First-principles data

| formula | space group | case | measured | theory | remark | result |
|---|---|---|---|---|---|---|
| SrAg3In | Cm | - | - | r²SCAN | - | nearest-neighbour Ag–Ag distance 2.77 angstrom; first-neighbor distance r(Ag–In) 2.77 angstrom; first-neighbor distance r(Sr–Ag) 3.25 angstrom |
| TiAu2Zn6 | C2/m, #12 | - | - | r²SCAN | - | absorptive part of the interband relative permittivity at 0.5 eV 44; absorptive part of the interband relative permittivity at 0.75 eV 56; absorptive part of the interband relative permittivity at 1 eV 57; absorptive part of the interband relative permittivity at 1.25 eV 36; absorptive part of the interband relative permittivity at 1.5 eV 29; absorptive part of the interband relative permittivity at 2 eV 29 |
| CaFe3O(PO4)3 | P21/m, #11 | - | - | r2SCAN+U | - | electron effective mass 3.90 m₀ |
| film of scheelite CaWO4(001) on 4H SiC(11-20) | - | - | - | r2SCAN+rVV10 with HSE06 band edges | - | valence band discontinuity ΔEv (positive if higher in the film) -2.75 eV; conduction band discontinuity ΔEc (positive if higher in the film) -0.31 eV |
| LiScF4 | I41/a, #88 | (101) slab, terminated by F over F, Li and F, from the bulk band edges | - | r²SCAN | - | conduction band minimum below the vacuum level 2.82 eV |
| FeWO4 | Pbcn, #60 | - | FeWO4 (P2/c): Néel temperature 75.9 K | r2SCAN+U | - | TN 14 K; TMF 26 K; Curie–Weiss θ -33 K; magnon energy bandwidth 3.8 meV; max. magnon speed 1.7 km s⁻¹; slowest magnon speed 0.34 km s⁻¹ |
| BaZrSi2O7 | C2, #5 | - | - | HSE06 | - | computed band gap 6.09 eV |
| SrIn2F8 | C2/m, #12 | - | - | r²SCAN | - | first-neighbor distance r(In–F) 2.16 angstrom; first-neighbor distance r(Sr–F) 2.53 angstrom |
| rhombohedral Y2C(10-14)/orthorhombic ScAlN2(010) [wurtzite (10-10)] stack | - | - | - | r2SCAN+rVV10 | - | shortest interatomic distance across the interface 2.26 angstrom; interface dipole barrier 1.50 eV |
| silicon zirconium oxynitride glass (Zr/(Si+Zr) = 0.16, N/(N+O) = 0.57) | - | - | - | r2SCAN+rVV10 | a learned potential made the glass | optical relative permittivity ε_opt 3.73; relative permittivity εr (static) 9.42 |
| Zn3Ti2O7 | Cmc21, #36 | - | - | r²SCAN | - | high-frequency relative permittivity 5.74; lattice contribution to the permittivity ε_latt 60.8; refractive index (RI) 2.40; birefringence 0.036; normal-incidence reflectivity from ε∞ 0.169; high-frequency polarizability α∞ 17.9 Å³ per formula unit |
| beta-Si3N4 | - | - | bulk modulus 270 GPa (equation of state) | r²SCAN | - | frequency-pressure slope of the highest phonon mode 4.8 cm-1/GPa; Grüneisen parameter of the highest-frequency mode 1.15; lowest mode Grüneisen constant from 50 cm-1 upwards -1.59; modulus of volume elasticity 255 GPa |